* Y2NiRh (Fm-3m): r2SCAN elastic constant (C11) 160 GPa, elastic constant (C12) 74.1 GPa, elastic constant (C44) 35.7 GPa
* Sc5Hf3 (Pmm2): r2SCAN elastic constant (C11) 143 GPa, elastic constant (C12) 39.9 GPa, elastic constant (C13) 45.9 GPa, elastic constant (C22) 134 GPa, elastic constant (C23) 39.6 GPa, elastic constant (C33) 130 GPa
* LaScGa2Al2 (P-3m1): r2SCAN elastic constant (C11) 158 GPa, elastic constant (C12) 38.5 GPa, elastic constant (C13) 53.6 GPa, elastic constant (C33) 102 GPa, elastic constant (C44) 72.4 GPa, elastic constant (C14) -3.4 GPa
* beryllium (Be) (P6_3/mmc): r2SCAN elastic constant (C11) 330 GPa, elastic constant (C12) 27.5 GPa, elastic constant (C13) 2.9 GPa, elastic constant (C33) 401 GPa, elastic constant (C44) 174 GPa; vs expt.: C11 292.3 GPa (hcp, single crystal), C12 26.7 GPa (hcp, single crystal, 298 K), C13 14 GPa (hcp, single crystal), C33 356.7 GPa (single crystal, 300 K), C44 163 GPa (hcp, 298 K)
* Nb2Rh2In (P4/mbm): r2SCAN elastic constant (C11) 250 GPa, elastic constant (C12) 172 GPa, elastic constant (C13) 145 GPa, elastic constant (C33) 310 GPa, elastic constant (C44) 71.8 GPa, elastic constant (C66) 60.1 GPa
* lanthanum fluoride selenide (LaSeF) (Pnma): r²SCAN+rVV10 elastic constant (C44) 22.7 GPa, elastic constant (C55) 24.1 GPa, elastic constant (C66) 10.6 GPa
* CaMo3O(PO4)3 (P2_1/m): r²SCAN+U elastic constant (C44) 30.0 GPa, elastic constant (C55) 34.4 GPa, elastic constant (C66) 39.2 GPa, elastic constant (C15) -1.9 GPa, elastic constant (C25) 1.4 GPa, elastic constant (C35) 13.0 GPa
* CaAl3Si (I4mm): r2SCAN elastic constant (C11) 70.4 GPa, elastic constant (C12) 50.7 GPa, elastic constant (C13) 61.3 GPa, elastic constant (C33) 117 GPa, elastic constant (C44) 29.2 GPa, elastic constant (C66) 20.3 GPa
* Ba2CuAs2 (C2/m): r²SCAN+rVV10 elastic constant (C44) 32.3 GPa, elastic constant (C55) 36.8 GPa, elastic constant (C66) 23.7 GPa, elastic constant (C15) -4.0 GPa, elastic constant (C25) 3.1 GPa, elastic constant (C35) 0.7 GPa
* Y166 (YMn6Sn6) (P6/mmm): r2SCAN elastic constant (C11) 110 GPa, elastic constant (C12) 23.2 GPa, elastic constant (C13) 27.9 GPa, elastic constant (C33) 149 GPa, elastic constant (C44) 49.0 GPa
* Sr2Pt2GaSn3 (Cm): r2SCAN elastic constant (C11) 71.9 GPa, elastic constant (C12) 40.6 GPa, elastic constant (C13) 28.9 GPa, elastic constant (C22) 129 GPa, elastic constant (C23) 75.4 GPa, elastic constant (C33) 98.4 GPa
* La8Si5Bi (I-4): r2SCAN elastic constant (C16) 3.1 GPa
* Sr3AlN3 (P2_1/c): r2SCAN elastic constant (C44) 54.4 GPa, elastic constant (C55) 52.6 GPa, elastic constant (C66) 27.1 GPa, elastic constant (C15) 11.4 GPa, elastic constant (C25) 3.7 GPa, elastic constant (C35) 1.7 GPa
* orthorhombic LuFeO3 (Pnma): r²SCAN+U elastic constant (C11) 369 GPa, elastic constant (C12) 153 GPa, elastic constant (C13) 146 GPa, elastic constant (C22) 267 GPa, elastic constant (C23) 127 GPa, elastic constant (C33) 320 GPa
* Ba2SrZn2Ga2 (R-3m): r²SCAN+rVV10 elastic constant (C11) 52.2 GPa, elastic constant (C12) 5.1 GPa, elastic constant (C13) 17.8 GPa, elastic constant (C33) 15.4 GPa, elastic constant (C44) 6.4 GPa, elastic constant (C14) 1.2 GPa
* Ca2RhAg (Fm-3m): r2SCAN elastic constant (C11) 81.1 GPa, elastic constant (C12) 47.4 GPa, elastic constant (C44) 29.3 GPa